r2SCAN+D3 run on AuCd-type MoPt finished: unit-cell parameter a = 4.458 Å, cell parameter along the b axis = 2.717 Å, c = 4.929 Å; vs measured: a = 4.475, b = 2.729, c = 4.914 Å (on the paper's own axes)
r²SCAN run on CoGe2IrMn2Ti2 (P-4m2), iron substitutional on cobalt, 1 out of 4 finished: unit-cell parameter a = 4.146 Å, c = 5.896 Å, average distance from the dopant site to its 8 nearest neighbors = 2.495 Å, relative variation of the volume per atom = -0.034 %
GGA-PBEsol run on AgIn4Sb (C2/m) finished: unit-cell parameter a = 6.018 Å, cell parameter along the b axis = 9.463 Å, c = 5.632 Å, crystallographic density D_x = 7.901 g/cm³, avg. NN distance r_NN = 3.062 Å, angle β between the conventional lattice vectors a and c = 115.5 degrees
GGA-PBEsol run on Ag2CdSiS4 (I-42m) finished: unit-cell parameter a = 5.523 Å, c = 11.32 Å, crystallographic density D_x = 4.661 g/cm³, avg. NN distance r_NN = 2.283 Å
r²SCAN run on AgLa4Zn3 (P4/mmm), scandium substitutional on lanthanum (next to 4 Ag, 6 La and 4 Zn), 1 out of 16 finished: unit-cell parameter a = 3.714 Å, c = 15.05 Å, average distance from the dopant site to its 14 nearest neighbors = 3.304 Å, relative variation of the volume per atom = -3.116 %
GGA-PBE run on defect chalcopyrite HgIn2Te4 (I-4) finished: unit-cell parameter a = 6.408 Å, c = 12.691 Å; vs measured: a = 6.186, c = 12.37 Å (defect chalcopyrite, 298 K, structure assignment marked uncertain)
PBE0 run on 2D layered perovskite Cs3I9Sb2 finished: unit-cell parameter a = 8.617 Å, c = 10.557 Å; vs measured: a = 8.435, c = 10.39 Å (diffraction)
r²SCAN run on stannite Cu2GeSe4Zn finished: unit-cell parameter a = 5.582 Å, c = 11.18 Å; vs measured: a = 5.61 Å (reported as stannite, Cu/Zn disorder likely, X-ray diffraction)
r2SCANh run on CdCuO6Se2 (P2_1/c) finished: unit-cell parameter a = 7.476 Å, cell parameter along the b axis = 10.465 Å, c = 7.282 Å, angle β between lattice vectors a and c = 93.94 degrees
r²SCAN run on Al3Hf3Ni2Pd (P-62m), cobalt substitutional on nickel, Co doping level: 16.7% finished: unit-cell parameter a = 6.980 Å, c = 3.427 Å, average distance from the dopant site to its 9 nearest neighbors = 2.663 Å, relative variation of the volume per atom = -0.238 %
r²SCAN run on MnN3Sr3 (P6_3/m), (0001)-plane biaxial strain: -0.5% finished: unit-cell parameter a = 7.631 Å, c = 5.278 Å, crystallographic density D_x = 4.489 g/cm³, avg. NN distance r_NN = 2.126 Å, shortest Sr–X distance (X in the first shell) = 2.640 Å, largest Sr–ligand distance in the first coordination shell = 2.815 Å; vs measured: unstrained MnN3Sr3 (P63/m): a = 7.642 Å
r²SCAN run on NiCu2Sn4 (C2/m), +2% uniaxial strain along [001] finished: unit-cell parameter a = 12.33 Å, cell parameter along the b axis = 4.110 Å, c = 5.470 Å, crystallographic density D_x = 8.225 g/cm³, avg. NN distance r_NN = 2.591 Å, shortest Ni–X distance (X in the first shell) = 2.548 Å
GGA-PBEsol run on Au2NSr4 (I4/mmm) finished: unit-cell parameter a = 5.051 Å, c = 15.66 Å, crystallographic density D_x = 6.303 g/cm³, avg. NN distance r_NN = 2.723 Å, minimum atomic pair distance r_min = 2.526 Å
HSE run on Al3CrO8Zn2 (R-3m), manganese substitutional on chromium, 1 out of 4 finished: unit-cell parameter a = 5.730 Å, c = 14.26 Å, average distance from the dopant site to its 6 nearest neighbors = 1.999 Å, relative variation of the volume per atom = 0.216 %
r2SCAN0 run on BaIrO3 (Pm-3m) finished: unit-cell parameter a = 4.001 Å; vs measured: a = 4.101 Å (diffraction)
r²SCAN run on AgCuGeTe4Zn (I-4), (001)-plane biaxial strain: +1% finished: unit-cell parameter a = 6.190 Å, c = 12.13 Å, crystallographic density D_x = 5.858 g/cm³, avg. NN distance r_NN = 2.611 Å, shortest Cu–X distance (X in the first shell) = 2.558 Å, largest Cu–ligand distance in the first coordination shell = 2.558 Å
r2SCAN+D3(BJ) run on S2Se2SnTa (P-3m1), bromine substitutional on sulfur, 1 out of 8 finished: unit-cell parameter a = 3.601 Å, c = 12.33 Å, average distance from the dopant site to its 3 nearest neighbors = 2.829 Å, relative variation of the volume per atom = 2.824 %
r²SCAN run on ordered Ga0.25Al0.75N (Amm2), (001)-plane biaxial strain: -1.5% finished: unit-cell parameter a = 3.067 Å, cell parameter along the b axis = 6.134 Å, c = 8.935 Å, crystallographic density D_x = 4.085 g/cm³, avg. NN distance r_NN = 1.885 Å, shortest Ga–X distance (X in the first shell) = 1.928 Å
HSE run on AuHfIn (F-43m) finished: unit-cell parameter a = 6.434 Å, crystallographic density D_x = 12.23 g/cm³, avg. NN distance r_NN = 2.786 Å, mean In–neighbor distance (4 nearest neighbors) = 2.786 Å
optB88-vdW run on BiITe (P3m1) finished: unit-cell parameter a = 4.404 Å, c = 6.972 Å; vs measured: a = 4.31, c = 6.83 Å (CdI2 type (C6))
r²SCAN run on BiO2Y2 (I4/mmm) finished: unit-cell parameter a = 3.869 Å, c = 13.49 Å, crystallographic density D_x = 6.888 g/cm³, avg. NN distance r_NN = 2.491 Å, shortest O–X distance (X in the first shell) = 2.225 Å, largest O–ligand distance in the first coordination shell = 2.225 Å; vs measured: a = 3.873 Å (powder)
optB88-vdW run on laurite (RuS2) finished: unit-cell parameter a = 5.675 Å; vs measured: a = 5.611 Å (pyrite)
GGA-PBEsol run on Co4PdPt (P3m1) finished: unit-cell parameter a = 2.603 Å, c = 12.41 Å, crystallographic density D_x = 12.24 g/cm³, avg. NN distance r_NN = 2.469 Å
r²SCAN run on Cl4Cs2O2U (C2/m), (010)-plane biaxial strain: +1.5% finished: unit-cell parameter a = 12.19 Å, cell parameter along the b axis = 7.627 Å, c = 5.967 Å, crystallographic density D_x = 4.135 g/cm³, avg. NN distance r_NN = 2.530 Å, shortest Cs–X distance (X in the first shell) = 3.352 Å; vs measured: Cl4Cs2O2U (C2/m): a = 11.929, b = 7.704, c = 5.816 Å (X-ray diffraction, on the paper's own axes)
optB86b-vdW run on C40 CrSi2 (P6_222) finished: unit-cell parameter a = 4.398 Å, c = 6.349 Å; vs measured: a = 4.431, c = 6.371 Å (hexagonal)
r²SCAN run on Cu4In3Ni4Pd (P3m1), at 9 gigapascals finished: unit-cell parameter a = 4.155 Å, c = 10.32 Å, crystallographic density D_x = 10.12 g/cm³, avg. NN distance r_NN = 2.494 Å, shortest In–X distance (X in the first shell) = 2.444 Å, largest In–ligand distance in the first coordination shell = 3.046 Å
r²SCAN run on β-BeO finished: unit-cell parameter a = 4.612 Å, c = 2.686 Å, crystallographic density D_x = 2.908 g/cm³, avg. NN distance r_NN = 1.614 Å, mean O–neighbor distance (4 nearest neighbors) = 1.644 Å; vs measured: a = 4.75, c = 2.47 Å (diffraction), density 2.69 g/cm³ (beta, tetragonal)
r²SCAN run on Ruddlesden–Popper O10Sr4Ti3, (110)-plane biaxial strain: +0.8% finished: unit-cell parameter a = 3.911 Å, c = 28.37 Å, crystallographic density D_x = 5.006 g/cm³, avg. NN distance r_NN = 2.117 Å, shortest O–X distance (X in the first shell) = 1.955 Å, largest O–ligand distance in the first coordination shell = 2.004 Å; vs measured: unstrained O10Sr4Ti3 (Ruddlesden-Popper, I4/mmm): a = 3.9, c = 28.1 Å
r²SCAN run on AlInN6Sc4 (P3m1), phosphorus substitutional on nitrogen (site 1 of 6), 1 out of 24 finished: unit-cell parameter a = 3.187 Å, c = 15.49 Å, average distance from the dopant site to its 6 nearest neighbors = 2.397 Å, relative variation of the volume per atom = 2.602 %
GGA-PBEsol run on CoPt3 (P4/mmm) finished: unit-cell parameter a = 2.713 Å, c = 7.600 Å, crystallographic density D_x = 19.12 g/cm³, avg. NN distance r_NN = 2.627 Å
r²SCAN run on ordered Mg0.75Zn0.25O (C2/m), (100)-plane biaxial strain: -1.5% finished: unit-cell parameter a = 9.944 Å, cell parameter along the b axis = 2.939 Å, c = 5.085 Å, crystallographic density D_x = 4.589 g/cm³, avg. NN distance r_NN = 2.082 Å, shortest O–X distance (X in the first shell) = 2.074 Å
HSE run on Pb6SSeTe4 (Cm) finished: unit-cell parameter a = 19.66 Å, cell parameter along the b axis = 4.498 Å, c = 9.093 Å, crystallographic density D_x = 7.926 g/cm³, avg. NN distance r_NN = 3.076 Å, angle β between the conventional lattice vectors a and c = 103.6 degrees